Calculated properties

Compound; Symmetry; Functional; Result; experimental value
TlMg2OsO6; R-3, no. 148; HSE06; "calculated least direct gap 2.37 eV; density 7.84 g/cm³; energy above competing phases 69 meV/atom"; -
CoGa2O5; C2/m, no. 12; r²SCAN+U; calculated least direct gap 2.33 eV; -
TlCuCd2Sb2Se2S4; Pmn21; HSE06; calculated least direct gap 2.63 eV; -
MgZnO2; P3m1, no. 156; r²SCANh; "calculated least direct gap 2.85 eV; density 4.31 g/cm³; energy above competing phases 60 meV/atom"; MgZnO2 (alloy, P63mc): band gap = 4.5 eV (film)
Ra3In2MoO9; P-3m1, no. 164; HSE06; "calculated least direct gap 3.10 eV; calculated band gap with spin-orbit coupling 2.92 eV; calculated least direct gap with spin-orbit coupling 3.01 eV"; -
KNpN2; C2/m, no. 12; HSE06; calculated least direct gap 2.95 eV; -
CdZnO2; Pmn2_1, no. 31; HSE06; calculated least direct gap 1.61 eV; -
CaSc2S4; Cmcm; r2SCAN; calculated least direct gap 1.61 eV; -
Mg3Se2S; Cc; HSE06; "calculated least direct gap 3.80 eV; calculated band gap with spin-orbit coupling 3.70 eV; density 2.90 g/cm³; energy above competing phases 15 meV/atom"; -
K3As; P6_3/mmc, no. 194; HSE06; "calculated least direct gap 0.79 eV; calculated band gap with spin-orbit coupling 0.73 eV"; -
BaBiVO5; P-1; HSE06; "calculated least direct gap 4.32 eV; calculated band gap with spin-orbit coupling 4.01 eV; calculated least direct gap with spin-orbit coupling 4.15 eV"; -
BaAgTeF; P4/nmm, no. 129; HSE06; calculated least direct gap 2.44 eV; -
Cs2RbAu3Sb2; R-3m, no. 166; HSE06; "calculated least direct gap 1.89 eV; calculated band gap with spin-orbit coupling 1.63 eV; calculated least direct gap with spin-orbit coupling 1.87 eV"; -
CoAs2; P21/c; HSE06; calculated least direct gap 0.39 eV; band gap = 0.35 eV (thermal gap, approximate)
SrLaNiRuO6; Pc, no. 7; HSE06; calculated least direct gap 2.70 eV; -
BaNbAsO6; P312, no. 149; r2SCAN; calculated least direct gap 2.63 eV; -